Calculated properties

Crystal, Space group, Case, Theory, Volume [Å³/atom], experimental value
CdI2-type PdTe2, -, ε_biax = +1.2% in the (0001) plane, DFT (PBE), 26, "unstrained PdTe2 (P-3m1): volume 23.90 Å³/atom (113 K, diffraction)"
C1 N1 Ti2, "P4/nmm, no. 129", superlattice with 2/2 periodicity, GFN1-xTB (tight binding), 10, -
F4 Li2 Mg1, "Cmmm, no. 65", NM calculation, r2SCAN+U, 10, -
Li5 N3 Ti1, "Imm2, no. 44", -, r2SCAN+D4, 9, -
EuInBS4, Cc, -, r2SCAN+rVV10, 22, -
As1 Ca1 Fe1 O5, "C2/c, no. 15", -, r2SCAN+rVV10, 12, -
Pd2 Si2 Sr1, "I4/mmm, no. 139", -, DFT (LDA), 18, -
Li5 O5 Sb1, "C2/m, no. 12", -, hybrid DFT (HSE06), 10, volume 9.64 Å³/atom (diffraction)